[LDA] NaCl-type zinc sulfide: mean atomic volume = 15.3 Å3/atom [observed: ZnS (10-layer polytype, P63mc): volume = 19.76 Å³/atom (diffraction)]
[r2SCAN] Mg2Fe3Sn (space group R-3m): net spin moment = 0.00 μB/atom
[r2SCAN] Y4InN3 (space group P63/mmc, no. 194): mean atomic volume = 17.9 Å3/atom
[DD-r²SCANH] gamma-glycine (C2H5NO2) (space group P31), at 4 GPa: calculated minimum direct band gap = 9.270 eV [observed: C2H5NO2 (P31) at ambient pressure: optical gap = 4.86 eV (UV-vis transmission)]
[r2SCAN] ZrAl (space group Pbcm, no. 57): imaginary dielectric function ε2 (interband only) at 0.5 eV = 68, imaginary dielectric function ε2 (interband only) at 0.75 eV = 47, imaginary dielectric function ε2 (interband only) at 1 eV = 40, imaginary dielectric function ε2 (interband only) at 1.25 eV = 32, imaginary dielectric function ε2 (interband only) at 1.5 eV = 28, imaginary dielectric function ε2 (interband only) at 2 eV = 20
[r2SCAN] NiPd3Sb2 (space group Ibam, no. 72): imaginary dielectric function ε2 (interband only) at 0.5 eV = 47, imaginary dielectric function ε2 (interband only) at 0.75 eV = 43, imaginary dielectric function ε2 (interband only) at 1 eV = 37, imaginary dielectric function ε2 (interband only) at 1.25 eV = 22, imaginary dielectric function ε2 (interband only) at 1.5 eV = 17, imaginary dielectric function ε2 (interband only) at 2 eV = 12
[MACE-MPA-0 (machine-learned potential)] HfScAl (space group P63/mmc, no. 194): lowest zone-centre optic mode frequency (negative when imaginary) = 70.56 1/cm
[r2SCAN] Ni4PtGa (space group Imma, no. 74): principal component of the electric field gradient at the gallium site = -7.90 ×10²¹ V/m², Ga-site field-gradient asymmetry parameter = 0.77, magnitude of the Ga quadrupole coupling constant = 32.7 MHz, highest pure quadrupole resonance frequency of gallium = 17.9 MHz
[AMSET (on r²SCAN's bands)] TlPbOI (space group C2/m, no. 12), light: 405, lifetime: 1, gap: HSE06, bands: semilocal: electron drift mobility in the PV cell = 15.6 cm² V⁻¹ s⁻¹, hole mobility μp in the solar cell = 1.3 cm² V⁻¹ s⁻¹
[r2SCAN] thallium cadmium triiodide (space group Pnma, no. 62): r2SCAN-calculated gap in the absence of spin-orbit effects = 2.44 eV
[r²SCAN+rVV10] Cs4Ge(P2S6)2 (space group C2/c, no. 15): formation energy from the elements = -0.84 eV per atom
[r²SCAN+U+rVV10] Cs2CuMnCl6 (space group P4/nmm, no. 129): Cs RMS displacement per axis at 298 K = 0.131 Å, Cu RMS displacement per axis at 298 K = 0.131 Å, Mn RMS displacement per axis at 298 K = 0.112 Å, Cl RMS displacement per axis at 298 K = 0.130 Å